Calculated properties

Compound; Symmetry; Functional; ε_∞ (HSE06); experimental value
NaBF4; I-42m; HSE06, on the structure from HSE06; 1.70; -
AlHgS2; Pbam; HSE06, on the structure from r2SCAN+rVV10; 5.88; -
NaB2CN; Pmma; HSE06, on the structure from r2SCAN; 4.50; -
PtLi2N2; P-3m1; HSE06, on the structure from r2SCAN+rVV10; 8.75; -
hexagonal ZnLiSb; -; HSE06, on the structure from r2SCAN+rVV10; 13.63; -
beta-TeO2; -; HSE06, on the structure from r2SCAN; 4.31; TeO2 (alpha, tetragonal paratellurite, P41212): electronic permittivity 5.38 (single crystal, along c, 300 K, FT-IR reflectance)
NaSbF4; P2/c; HSE06, on the structure from r2SCAN; 2.07; -
TaBiOF6; P2_1; HSE06, on the structure from r2SCAN; 2.67; -
Pb2KRbS3; Cc; HSE06, on the structure from r2SCAN+rVV10; 4.56; -
CaB2C2; I4/mcm; HSE06, on the structure from r2SCAN; 10.68; -
InBiO3; R3c; HSE06, on the structure from r2SCAN; 5.03; -
AlNaF4; Cmcm; HSE06, on the structure from r2SCAN+rVV10; 1.81; -